Calculated properties

lanthanum bismuth oxide (La₆BiO₁₂) (space group R-3) | r2SCAN | heat capacity at 50 K and constant volume: 87 J/(mol K) | heat capacity at 100 K and constant volume: 213 J/(mol K) | heat capacity at 200 K and constant volume: 355 J/(mol K) | heat capacity at 298 K and constant volume: 410 J/(mol K) | heat capacity at 600 K and constant volume: 456 J/(mol K) | heat capacity at 1000 K and constant volume: 467 J/(mol K)
Nb-W-Mo compound Nb₂WMo (space group C2/m) | PBEsol+DMFT | Sommerfeld constant: 6.212 mJ/(mol K²)
potassium lithium silver chloride (KLi₄Ag₃Cl₁₂) (space group Im-3) | r2SCAN | convex hull distance ΔE_hull: 20 meV/atom | cohesive energy per atom: 2.86 eV per atom | density of states at the Fermi energy: 0.74 per eV per atom | Sommerfeld constant without mass enhancement: 35.0 mJ/(mol K²) | mass density: 3.17 g/cm³
strontium gold nitride (Sr₂AuN) (space group Cmcm) | r2SCAN | heat capacity at 50 K and constant volume: 42.4 J/(mol K) | heat capacity at 100 K and constant volume: 68.0 J/(mol K) | heat capacity at 200 K and constant volume: 87.6 J/(mol K) | heat capacity at 298 K and constant volume: 93.6 J/(mol K) | heat capacity at 600 K and constant volume: 98.0 J/(mol K) | heat capacity at 1000 K and constant volume: 99.2 J/(mol K)
a-Si₂₀.₇Al₈.₁Zr₈.₁O₄₉.₁N₁₃.₉ | r2SCAN+rVV10 (remark: a learned potential made the glass) | vibrational entropy (300 K): 1.70 k_B per atom | zero-point vibrational energy: 95.1 meV/atom
Fe-Pt-Zn compound Fe₄Pt₅Zn (space group P4/mmm) | r2SCAN | convex hull distance ΔE_hull: 4 meV/atom | cohesive energy per atom: 5.25 eV per atom | density of states at the Fermi energy: 0.54 per eV per atom | Sommerfeld constant without mass enhancement: 12.8 mJ/(mol K²) | mass density: 15.05 g/cm³ | formation energy E_f calculated with spin–orbit coupling (SOC): -0.377 eV per atom
Sr-Au-Zn compound Sr₄AuZn₃ (space group P4/mmm) | r2SCAN, harmonic, at constant volume | r²SCAN-calculated harmonic lattice heat capacity Cv at 298 K: 196.8 J/(mol K)
hafnium niobium nickel phosphide (HfNbNiP) (space group P2₁/m) | r2SCAN | convex hull distance ΔE_hull: 22 meV/atom | cohesive energy per atom: 6.13 eV per atom | density of states at the Fermi energy: 0.67 per eV per atom | Sommerfeld constant without mass enhancement: 6.32 mJ/(mol K²) | mass density: 9.83 g/cm³ | formation energy E_f calculated with spin–orbit coupling (SOC): -0.922 eV per atom
Sc3Zr3RuTe2 (space group P-62m) | r2SCAN | convex hull distance ΔE_hull: 38 meV/atom | cohesive energy per atom: 5.18 eV per atom | density of states at the Fermi energy: 0.89 per eV per atom | Sommerfeld constant without mass enhancement: 18.90 mJ/(mol K²) | mass density: 6.41 g/cm³ | formation energy E_f calculated with spin–orbit coupling (SOC): -0.728 eV per atom
Hf-Fe-Mg compound Hf₂FeMg (space group P4/mmm) | PBEsol+DMFT | Sommerfeld constant: 12.688 mJ/(mol K²)
NiSn4Sb5 (space group Fmmm) | PBEsol+DMFT | Sommerfeld constant: 15.62 mJ/(mol K²)
filled skutterudite BaFe₄Sb₁₂ | r2SCAN | convex hull distance ΔE_hull: 49 meV/atom | cohesive energy per atom: 3.13 eV per atom | density of states at the Fermi energy: 0.33 per eV per atom | Sommerfeld constant without mass enhancement: 13.1 mJ/(mol K²) | mass density: 7.63 g/cm³ | formation energy E_f calculated with spin–orbit coupling (SOC): -0.112 eV per atom; vs experimental value: Sommerfeld coefficient 114.9 mJ/(mol K²) (by relaxation calorimetry, on a polycrystal)
Ir8Ni (space group I4/mmm), at 15 GPa | PBEsol+DMFT | Sommerfeld constant: 23.787 mJ/(mol K²)
C4H13NO6P2Zn (space group P-1) | r2SCAN+rVV10 | heat capacity at 50 K and constant volume: 54 J/(mol K) | heat capacity at 100 K and constant volume: 119 J/(mol K) | heat capacity at 200 K and constant volume: 211 J/(mol K) | heat capacity at 298 K and constant volume: 278 J/(mol K) | heat capacity at 600 K and constant volume: 424 J/(mol K) | heat capacity at 1000 K and constant volume: 526 J/(mol K)
strontium rhodium iron germanide (Sr₂RhFeGe₂) (space group P-4m2), on the lattice of Sr2RhFeSi2 | PBEsol+DMFT | Sommerfeld constant: 24.516 mJ/(mol K²)
Ti-Ta-Ru compound Ti₃TaRu₄ (space group Pmmm) | r2SCAN | convex hull distance ΔE_hull: 8 meV/atom | cohesive energy per atom: 6.63 eV per atom | density of states at the Fermi energy: 0.29 per eV per atom | Sommerfeld constant without mass enhancement: 5.44 mJ/(mol K²) | mass density: 10.26 g/cm³ | formation energy E_f calculated with spin–orbit coupling (SOC): -0.737 eV per atom
O₁₂SbY₆ (space group R-3) | r2SCAN | heat capacity at 50 K and constant volume: 51 J/(mol K) | heat capacity at 100 K and constant volume: 158 J/(mol K) | heat capacity at 200 K and constant volume: 310 J/(mol K) | heat capacity at 298 K and constant volume: 382 J/(mol K) | heat capacity at 600 K and constant volume: 446 J/(mol K) | heat capacity at 1000 K and constant volume: 464 J/(mol K)
Ag₃Ge₄Te₈ (space group C2/m) | r2SCAN+rVV10 | convex hull distance ΔE_hull: 52 meV/atom | cohesive energy per atom: 3.06 eV per atom | density of states at the Fermi energy: 0.46 per eV per atom | Sommerfeld constant without mass enhancement: 16.4 mJ/(mol K²) | mass density: 6.99 g/cm³ | formation energy E_f calculated with spin–orbit coupling (SOC): -0.010 eV per atom
Ti-W-Ni compound Ti₂WNi (space group P4/mmm) | r2SCAN | convex hull distance ΔE_hull: 53 meV/atom | cohesive energy per atom: 5.68 eV per atom | density of states at the Fermi energy: 0.82 per eV per atom | Sommerfeld constant without mass enhancement: 7.72 mJ/(mol K²) | mass density: 9.56 g/cm³ | formation energy E_f calculated with spin–orbit coupling (SOC): -0.173 eV per atom
yttrium gold germanide (YAuGe) (space group P6₃mc) | r2SCAN | heat capacity at 50 K and constant volume: 32.4 J/(mol K) | heat capacity at 100 K and constant volume: 56.4 J/(mol K) | heat capacity at 200 K and constant volume: 69.3 J/(mol K) | heat capacity at 298 K and constant volume: 72.3 J/(mol K) | heat capacity at 600 K and constant volume: 74.1 J/(mol K) | heat capacity at 1000 K and constant volume: 74.7 J/(mol K)
zinc gold gallium telluride (Zn₂AuGaTe₄) (space group I-42m) | r2SCAN+rVV10 | heat capacity at 50 K and constant volume: 90.4 J/(mol K) | heat capacity at 100 K and constant volume: 151.2 J/(mol K) | heat capacity at 200 K and constant volume: 184.8 J/(mol K) | heat capacity at 298 K and constant volume: 192.8 J/(mol K) | heat capacity at 600 K and constant volume: 197.6 J/(mol K) | heat capacity at 1000 K and constant volume: 199.2 J/(mol K)
Pt-Ni compound Pt₂Ni (space group C2/m) | PBEsol+DMFT | Sommerfeld constant: 16.938 mJ/(mol K²)
vanadium nickel silicide (V₂Ni₃Si) (space group R-3m) | r2SCAN | convex hull distance ΔE_hull: 0.0 meV/atom | cohesive energy per atom: 5.09 eV per atom | density of states at the Fermi energy: 0.95 per eV per atom | Sommerfeld constant without mass enhancement: 13.38 mJ/(mol K²) | mass density: 7.21 g/cm³
BaLaAgTe2S (space group Cmcm) | r2SCAN+rVV10 | heat capacity at 50 K and constant volume: 76.2 J/(mol K) | heat capacity at 100 K and constant volume: 119.4 J/(mol K) | heat capacity at 200 K and constant volume: 140.4 J/(mol K) | heat capacity at 298 K and constant volume: 145.2 J/(mol K) | heat capacity at 600 K and constant volume: 148.8 J/(mol K) | heat capacity at 1000 K and constant volume: 149.4 J/(mol K)